Simulation summary

Task: estimate the DFT-r2SCAN result for Ni2ZrGe [P63/mmc].
Answer: density 8.20 g/cm^3, cohesion energy 5.36 eV atom⁻¹ and Fermi-level density of states 0.645 per eV per atom

Task: estimate the r²SCAN+rVV10 result for hexagonal ScI3 [P63/mmc, No. 194].
Answer: conduction-band effective mass 0.98 m_e

Q: What does r²SCAN+rVV10 give for triclinic AlNaSiO4 [P1, No. 1]?
A: The frequency of the lowest Γ-point optical mode is 41 1/cm and the maximum zone-center phonon frequency with LO-TO splitting is 1115 1/cm.

Q: What does PBEsol+DMFT at 600 K with a fixed double counting give for cubic Ni5La [F-43m, No. 216] (double counting: fixed, kelvin: 600)?
A: The minimum of the magnetic-ion character at the VBM and at the CBM (DMFT, 0 if gapless or if the gap is set by a wide band) is 0.0 %.

Q: What does DFT-PBEsol give for tetragonal GaRuLa [P4/nmm, No. 129]?
A: The (ρλ)_ab is 28.62 10⁻¹⁶ Ω m², the bulk resistivity × MFP, c direction is 25.98 10⁻¹⁶ Ω m² and the Poisson's ratio νH in the Hill approximation is 0.349.

Task: estimate the DFT-r2SCAN result for trigonal BiZn6 [P-3, No. 147].
Answer: density 7.61 g/cm^3, ΔE vs. competing phases 33 meV atom⁻¹, cohesion energy 1.55 eV atom⁻¹ and Fermi-level density of states 0.20 per eV per atom

Q: What does DFT-r2SCAN give for tetragonal KNaN6 [P4/nbm, No. 125]?
A: The total magnetic moment per atom is 0.0 μB/atom.

Task: estimate the PET-OMat-S (machine-learned potential) result for GeSnO3 [Amm2].
Answer: lowest Γ-point phonon frequency excluding acoustic modes (imaginary reported as negative) -218.7 1/cm

Task: estimate the r²SCAN with independent particles and HSE06's gap, at 589 nm result for Ba8Ti3SiS16 [Pm].
Answer: Δn at 589 nm (for hν < direct Eg) 0.013 and index of refraction at λ = 589 nm (if hν is below the direct bandgap) 2.33

Task: estimate the DFT-r2SCAN result for Sr2MnAlAsO3 [P4/nmm].
Answer: maximum local magnetic moment 3.46 μ_B and saturation magnetic polarisation Js 0.36 T

Task: estimate the DFT-r2SCAN result for trigonal PdRb2H3Br3 [P31m, No. 157].
Answer: density 3.80 g/cm^3, ΔE vs. competing phases 123 meV atom⁻¹ and cohesion energy 2.71 eV atom⁻¹

Task: estimate the PBEsol+DMFT at 1200 K with a fixed double counting result for Co3H [P6322] (double counting: fixed, kelvin: 1200).
Answer: minimum of the magnetic-ion character at the VBM and at the CBM (DMFT, 0 if gapless or if the gap is set by a wide band) 0.0 %

Q: What does r²SCAN+U give for Li3Cr2O5 [C2] (remark: the magnetic order is undecided)?
A: The maximum local magnetic moment is 2.31 μ_B, the saturation magnetic polarisation Js is 0.69 T and the E(lowest non-FM order) − E(FM) is 2 meV per magnetic atom.

Task: estimate the DFT-PBEsol result for cubic SnRhPa [F-43m, No. 216].
Answer: total magnetic moment per atom 0.0 μB/atom

Task: estimate the mBJ result for Na3As-type Na3Sb.
Answer: mh* (harmonic average over directions) 0.601 m_e

Q: What does DFT-r2SCAN give for trigonal VO2H2 [P-3m1, No. 164]?
A: The density is 3.42 g/cm^3, the ΔE vs. competing phases is 134 meV atom⁻¹ and the cohesion energy is 4.53 eV atom⁻¹.

Q: What does r²SCAN+rVV10 give for monoclinic NaSbSe2 [P2/c, No. 13]?
A: The V/N is 27 A^3/atom.

Q: What does DFT-r2SCAN give for orthorhombic AuCe4N4Br3 [Amm2, No. 38]?
A: The density is 7.21 g/cm^3 and the cohesion energy is 5.27 eV atom⁻¹.

Task: estimate the DFT (LDA) result for L12 Ir3Zr [Pm-3m, No. 221].
Answer: V/N 15 A^3/atom
In the lab, it shows a volume of 15.33 Å³/atom (diffraction).

Task: estimate the r²SCAN+rVV10 result for cubic CdMoTi2 [Fm-3m, No. 225].
Answer: total magnetic moment per atom 0.0 μB/atom

Q: What does DFT-r2SCAN give for hexagonal CdPtCa [P-62m, No. 189]?
A: The density is 8.73 g/cm^3, the ΔE vs. competing phases is -17 meV atom⁻¹, the cohesion energy is 3.74 eV atom⁻¹ and the Fermi-level density of states is 0.30 per eV per atom.

Q: What does DFT-r2SCAN give for half-Heusler CoHfSb [F-43m, No. 216]?
A: The formation enthalpy is -0.7 eV atom⁻¹.

Task: estimate the DFT-r2SCAN result for ScBe2P2 [P-3m1].
Answer: solar absorptance αs (flat surface) 56 %, negative of the ratio of the real to the imaginary part of the permittivity at 633 nm 0.00, optical reflectivity at a wavelength of 633 nm 32 %, luminous transmittance in daylight (10 nm film) 42 %, polarization-dependent reflectance difference (633 nm) 17 points and CIELAB a* − b* 6

Task: estimate the r²SCAN+rVV10 result for rhombohedral Pt2RbSe3 [R-3m, No. 166].
Answer: density 7.52 g/cm^3, ΔE vs. competing phases -42 meV atom⁻¹ and cohesion energy 4.26 eV atom⁻¹